[r²SCAN] Zn₂GeSiP₄(110) (space group I-4, #82), terminated by ZnSiP₂ over ZnGeP₂, from the bulk band edges: surface electron affinity = 4.19 eV
[r2SCAN+rVV10 with dielectric-dependent hybrid r2SCAN band edges] F-43m CuI(100) on F-43m CdS(100), fit 2 (remark: not checked against measurements): valence offset (film less substrate) = 1.74 eV, conduction offset (film less substrate) = 2.08 eV
[r²SCAN] SrPd₂SnBi (space group P4/nmm, #129): states at the Fermi level = 0.51 per eV per atom
[r2SCAN+U] Cu₂NiTeO₆ (space group I2₁2₁2₁, #24): nearest neighbours (Cu–O) = 1.92 Å, nearest neighbours (Te–O) = 1.92 Å, nearest neighbours (Ni–O) = 2.01 Å
[r2SCAN with HSE06 band edges] MgSn₂O₅ (space group Cmcm, #63), Ce_Mg center (remark: further charges may be stable): zero phonon line (hole capture at charge +1) = 2.78 eV, relaxation energy (hole capture at charge +1) = 0.70 eV, mean phonon energy (hole capture at charge +1) = 76 meV, emission peak if radiative (hole capture at charge +1) = 2.08 eV
[r2SCAN+rVV10] Cs3RbMg2Cl8 (space group P-3m1): electron effective mass = 0.45 electron masses
[r2SCAN+rVV10] ferroelectric orthorhombic HfO₂(210)/MgBe₂N₂(0001) stack: work of separation = 1.38 J/m², shortest distance across = 1.56 Å, interface dipole = 0.259 eV
[HSE] amorphous Si3N4, interstitial Fe (remark: this method failed its lab check in oxides; a learned potential made the glass): standard deviation over sites of the transition level above valence band (+2/+1) = 0.27 eV, standard deviation over sites of the transition level above valence band (+1/0) = 0.14 eV
[r2SCAN with HSE06 band edges] rhombohedral tricalcium silicate, Li_Ca center, site 9b at 0.18 0.82 0.55, in the growth that favours it most (remark: further charges may be stable; The perfect crystal gains by a distortion that a defect or a carrier set off in another calculation, so it is probably unstable at 0 K, and these numbers are for the undistorted form): formation energy with Fermi level at valence band top (charge +1) = 1.73 eV, formation energy with Fermi level at valence band top (charge 0) = 0.91 eV, formation energy with Fermi level at valence band top (charge -1) = 2.34 eV
[optPBE-vdW] Na₂OsRuF₁₂ (space group C2, #5): magnetic moment = 0.38 μB per atom
[r2SCAN+rVV10] KCeThTe₆ (space group Amm2, #38): states at the Fermi level per eV per atom of its element (Ce 5d) = 0.058, states at the Fermi level per eV per atom of its element (Ce 4f) = 2.41, states at the Fermi level per eV per atom of its element (Th 6d) = 0.022, states at the Fermi level per eV per atom of its element (Th 5f) = 0.032, states at the Fermi level per eV per atom of its element (Te 5s) = 0.010, states at the Fermi level per eV per atom of its element (Te 5p) = 0.17
[HSE] SrBiIn2O6 (space group R3): calculated band gap = 0.95 eV
[r2SCAN+rVV10] defect chalcopyrite cadmium indium telluride: volume = 35.3 Å³ per atom; vs observed: volume = 34.10 Å³/atom (diffraction)
[r²SCAN] CuAlSnS₄ (space group Imma, #74): hole mass (along c) = 0.82 m_e, hole mass (along a) = 0.83 m_e, hole mass (along b) = 1.5 m_e
[r²SCAN] Pb₂SiC (space group P3m1, #156) (remark: without LO-TO splitting): highest zone-center phonon = 792 cm⁻¹
[r²SCAN] Ca₂Cu₃Ga₅ (space group Ibam, #72): resistivity times mean free path along worst axis = 14.9 ×10⁻¹⁶ Ω m²
[r2SCAN with HSE06 band edges] Al on InP(110) (remark: this method failed a lab check: a barrier's change between two contacts on one III–V crystal; this method failed a lab check: a barrier's change between two nitrides or other such compounds on Si or Ge): electron barrier = 0.26 eV, hole barrier = 1.08 eV; vs observed: Al on InP: Schottky barrier for electrons = 0.5 eV ((100) face, 300 K, n-type, chemically etched surface, I-V), Schottky barrier for holes = 0.92 eV ((100) face, 300 K, p-type, chemically etched surface, photoresponse)
[r²SCAN] Cu₂PdTe₃ (space group P6₃/mmc, #194): phonon-limited resistivity at 300 K along the best direction in r2SCAN = 48.61 μΩ cm, ratio of the highest to the lowest resistivity by direction in r2SCAN = 1.43, phonon-limited resistivity at 77 K by Ziman's formula in r2SCAN = 12.82 μΩ cm, rise of the phonon-limited resistivity with temperature at 300 K in r2SCAN = 0.343 % per K, Drude lifetime of the electrons at 300 K in r2SCAN = 6.2 fs, plasma energy in r2SCAN = 3.61 eV
[HSE] Sr₂NiO₃Cl(100) (space group P4/nmm, #129), 3.8 Å film (remark: doubtful: it includes the strain energy of another functional's geometry): surface energy = 0.65 J/m²
[N12] Cd₂Zn₃S₂Te₃ (space group R3m, #160), +1.6% biaxial strain in the (0001) plane: energy relative to the unstrained cell = 3.286 meV/atom, mean in-plane stress, positive in tension = 1.432 GPa
[r²SCAN] Pt₃Ga₄ (space group C2/m, #12): wavelength (dip in reflectance) = 670 nm, reflectance (dip in reflectance) = 51 %
[AK13] Na2LiS3 (space group Cm) (remark: doubtful): hole mass (harmonic mean over directions) = 2.642 m_e
[LDA] nickel sesquioxide (space group Ia-3, #206): density of states within about 0.4 eV of the Fermi level = 0.663 states/eV per atom, largest spin moment on one atom = 0.000 μB
[r2SCAN+rVV10 shifted to the HSE06 gap] Tl₂PbCl₈ (space group C2/m, #12): refractive index at 589 nm (nearly perpendicular to the ab plane) = 2.03, refractive index at 589 nm (along b) = 2.03, refractive index at 589 nm (at 3° from a) = 2.28